Computed values

hexagonal YAlO3 (space group P63/mmc)
functional: HSE06
calculated E_gap: 5.37 eV

GaAl3O6 (space group P-1)
functional: GW (G0W0 from r2SCAN)
calculated E_gap: 7.05 eV
observed: GaAl3O6 (alloy, R-3c): band gap = 7.88 eV (film, XPS energy-loss onset)

CoNi5 (space group C2/m), -1% (001) biaxial strain
functional: PBEsol+DMFT
calculated E_gap: 0.00 eV

In13Ga14Sn2P27 (space group R3)
functional: r2SCANh
calculated E_gap: 1.42 eV

BaAuGaSe3 (space group Fdd2)
functional: r2SCAN
calculated E_gap: 1.93 eV

In2Al(BO3)3 (space group P-3c1)
functional: HSE06
calculated E_gap: 5.31 eV

Mg4Pd5Cu (space group P4/mmm)
functional: r2SCAN
calculated E_gap: 0.00 eV

Tl2SrCrCl6 (space group P-1)
functional: HSE06
calculated E_gap: 3.15 eV

CdZn2S2Se (space group I-4m2), at 3 GPa
functional: HSEsol
calculated E_gap: 2.42 eV

TiMo2TaSi4 (space group Pmm2), +1.2% (100) biaxial strain
functional: LDA
calculated E_gap: 0.00 eV

YPt5Al2 (space group I4/mmm), (100) surface, film 10.2 angstroms in thickness
functional: HSE06
calculated E_gap: 0.00 eV

Ba5Rh3N3 (space group P-62m)
functional: HSE06
calculated E_gap: 0.00 eV

ScZrRuCu (space group Imm2)
functional: HSE12s
calculated E_gap: 0.00 eV

LaCuO3 (space group R-3c), +1% (0001) biaxial strain
functional: v2-sregTM
calculated E_gap: 0.00 eV

thallium(I) hexafluorophosphate (TlPF6) (space group R-3)
functional: r2SCAN
calculated E_gap: 6.64 eV

Ag2Al2SeS3 (space group C2/m), on the lattice of In2Al2SeS3
functional: HSE06
calculated E_gap: 3.04 eV